monoclinic Br4 Cs2 F2 Ta1 in C2/m, no. 12 | r²SCAN+rVV10 | valence-band separation E_v1 − E_v2 within the VBM spin channel: 2.16 eV
monoclinic nickel chromium sulfide (NiCr₂S₄) in C2/m, no. 12 | r2SCAN | pressure coefficient dω/dp of the highest optical phonon: 4.7 cm-1/GPa | Grüneisen constant of the highest-frequency vibration: 0.99 | smallest Gruneisen parameter of phonon modes at 50 cm-1 and above: 0.4 | bulk modulus (K): 80 GPa
orthorhombic dititanium carbide in Pnma, no. 62 | r2SCAN | Ti 3d partial density of states at the Fermi level per eV per Ti atom: 0.91 | C 2p partial density of states at the Fermi level per eV per C atom: 0.058
monoclinic C₁₅H₁₃BrN₂O in P2₁, no. 4 | r²SCAN+rVV10 | ΔH_f: -0.1 eV/atom
cubic Ti-W-Fe compound TiWFe₄ in F4̄3m, no. 216 | r2SCAN | local magnetic moment on Ti: -0.33 Bohr magnetons | local magnetic moment on W: -0.03 Bohr magnetons | local magnetic moment on Fe: 2.46 Bohr magnetons
hexagonal manganese tin germanide (Mn₃SnGe₂) in P6/mmm, no. 191 | PBEsol+DMFT at 600 K with a fixed double counting | magnetic-ion contribution to the states at the poorer edge of the DMFT gap (0 if there is no gap or a wide band sets it): 0.00 %
triclinic C₄H₆Ag₂F₆O₇S₂ in P1̄, no. 2 | r²SCAN+rVV10 | electron occupation of the 4d subshell per silver atom: 9.9 | occupied Ag 4d band center relative to the valence band maximum: -1.35 eV | electron occupation of the 1s subshell per hydrogen atom: 0.6 | occupied H 1s band center relative to the valence band maximum: -5.10 eV | electron occupation of the 2p subshell per carbon atom: 2.3 | occupied C 2p band center relative to the valence band maximum: -5.91 eV
rhombohedral lithium calcium cadmium chloride (Li₂CaCdCl₆) in R3, no. 146 | r2SCAN | in-plane (ab) hole effective mass: 5.3 m_e | hole effective mass along the c axis: 4.3 m_e
monoclinic tin tungsten molybdenum sulfide (SnWMoS₆) in Cm, no. 8, atomically thin sheet, 1-layer slab | r²SCAN+D3(BJ) | cleavage energy: 0.4 J/m2
HfSiO4 in F-43m, -2.4% uniaxial strain along [110] | r2SCAN | volume: 23 Å³/atom [lab value: unstrained HfSiO4 (I41/amd): volume = 10.73 Å³/atom (diffraction)]
orthorhombic La3 O7 Te1 in Cmcm, no. 63 | r2SCAN | calculated VBM–CBM gap: 0.0 eV
C16H16 in P-4n2 | r²SCAN+rVV10 | convex hull distance ΔE_hull: 155 meV atom⁻¹ | cohesive energy: 5.03 eV/atom | D_calc: 1.32 g/cm3
monoclinic potassium strontium thorium sulfide (K₂SrThS₄) in P2/m, no. 10 | HSE06 | calculated VBM–CBM gap: 3.2 eV
tetragonal yttrium platinum copper arsenide (Y₂Pt₄CuAs₃) in P4̄m2, no. 115 | r2SCAN | volume: 18 Å³/atom
trigonal Cd1 O6 Sb1 Ta1 in P3̄1c, no. 163 | r2SCAN | V_zz(Cd): 0.77 ×10²¹ V/m² | (V_xx − V_yy)/V_zz at the Cd site: 0.00 | V_zz(Ta): 17.9 ×10²¹ V/m² | (V_xx − V_yy)/V_zz at the Ta site: 0.00 | Ta quadrupolar coupling magnitude: 1373 MHz | highest Ta NQR frequency: 294 MHz
hexagonal Hf-Mn-Sn compound Hf₆MnSn₂ in P6̄2m, no. 189 | r2SCAN (remark: metallic, and in good metals electrons carry most of the heat) | K/μ: 2.28 | longitudinal sound velocity v_L: 3.84 km/s | v_t: 2.02 km/s | average acoustic velocity: 2.26 km/s | Debye temp.: 244 K | amorphous limit of the lattice thermal conductivity: 0.57 W m⁻¹ K⁻¹
tetragonal cesium potassium technetium oxide (CsK₂TcO₄) in I4̄2m, no. 121 | r2SCAN | ΔH_f: -1.7 eV/atom
orthorhombic PdS2 in Pbca, electrons | r²SCAN+SOC (remark: The undoped crystal's own electrons and holes change the coefficient by 10 μV/K or more up to 10¹⁹ per cm³ at 300 K, up to 10²⁰ at 600 K and up to 10²⁰ at 900 K, and the second set's often at heavier doping and lower temperature too. Those values hang on the gap, and on giving electrons and holes the same relaxation time. r2SCAN usually makes a gap too narrow. HSE06 gives these bands a gap of 0.86 eV) | S (300 K, doping 1e+18 cm⁻³): -68 uV/K | S (300 K, doping 1e+19 cm⁻³): -173 uV/K | S (300 K, doping 1e+20 cm⁻³): -174 uV/K | S (300 K, doping 1e+21 cm⁻³): -70 uV/K
orthorhombic sodium cobalt neptunium oxide (NaCoNp₂O₈) in Cmmm, no. 65 | HSE06 | calculated E_g (direct): 2.36 eV
1L-In2Se3-tet/1L-Sb₂Te₃ | r²SCAN+rVV10 with HSE06 band edges | conduction-band offset (In₂Se₃-tet minus Sb₂Te₃): 0.603 eV
rhombohedral lithium calcium osmium oxide (LiCa₃OsO₆) in R3̄c, no. 167 | RPBE (remark: in its own antiferromagnetic order) | magnetic moment per atom: 0.0 μB/atom
tetragonal copper titanium telluride (Cu₄TiTe₄) in I4̄2m, no. 121 | r²SCAN+SOC (remark: The undoped crystal's own electrons and holes change the coefficient by 10 μV/K or more up to 10¹⁹ per cm³ at 900 K, and the second set's often at heavier doping and lower temperature too. Those values hang on the gap, and on giving electrons and holes the same relaxation time. r2SCAN usually makes a gap too narrow. HSE06 gives these bands a gap of 1.47 eV) | intrinsic electrical conductivity in the a direction divided by the relaxation time at 600 K: 0.00065 ×10¹⁸ per Ω m s | intrinsic electrical conductivity in the a direction divided by the relaxation time at 900 K: 0.030 ×10¹⁸ per Ω m s | relaxation-time-normalized electrical conductivity of the undoped crystal parallel to the c axis at 600 K: 0.00065 ×10¹⁸ per Ω m s | relaxation-time-normalized electrical conductivity of the undoped crystal parallel to the c axis at 900 K: 0.031 ×10¹⁸ per Ω m s
trigonal Ag1 I1 O6 Pt1 in P3̄1c, no. 163 | r2SCAN | convex hull distance ΔE_hull: 8 meV atom⁻¹ | cohesive energy: 3.36 eV/atom | D_calc: 7.28 g/cm3 | energy of formation including the spin-orbit interaction: -0.381 eV/atom
tetragonal calcium gold zinc germanide (CaAuZn₂Ge) in I4mm, no. 107 | r2SCAN | density of states at the Fermi level with spin-orbit coupling: 0.29 per eV per atom
trigonal Al6 Be8 Ge1 Mg3 N16 Si1 in P3m1, no. 156 | r²SCAN, without spin-orbit coupling, averaged at 300 K | average hole effective mass: 1.91 m_e
orthorhombic Y-Rh-Zn compound Y₂Rh₂Zn in Immm, no. 71 | r2SCAN | Rh–Zn nearest-neighbor distance: 2.57 Å | Y–Rh nearest-neighbor distance: 2.89 Å
crystalline MoTiN2 on amorphous Al2O3 with 7 O/nm² between them | r2SCAN (remark: a learned potential made the glass; this method failed its lab check) | effective work function: 5.676 eV
hexagonal hafnium titanium nitride (HfTiN₂) in P6₃/mmc, no. 194, neutral Hf vacancy (V_Hf), periodic cell with 32 atoms | MS-PBEl | density of electronic states g(E) within roughly 0.4 eV on either side of the Fermi level: 0.305 states/eV per atom
monoclinic digallium pentatelluride in C2/m, no. 12 | HSE06 | electronic part of the relative permittivity (ε_el): 11.7 | refractive index (RI): 3.42 | optical anisotropy Δn: 1.194 | sub-bandgap reflectance: 0.300 | electronic polarizability: 41.8 Å³ per formula unit
monoclinic silver cobalt fluoride (Ag₂CoF₆) in P2₁/c, no. 14 | r²SCAN+U | mean Ag Bader volume: 17.7 Å³ | mean Co Bader volume: 7.3 Å³ | mean F Bader volume: 14.1 Å³
cubic Ti-W-Zn compound Ti₂WZn in Fm3̄m, no. 225 | PBEsol | ρ(300 K): 39 μΩ cm
chalcopyrite CdGeP2 in I-42d, -1% biaxial strain in the (001) plane | PET-OMat-S (machine-learned potential) | softest optical mode frequency at q = 0 (negative if unstable): 60.15 1/cm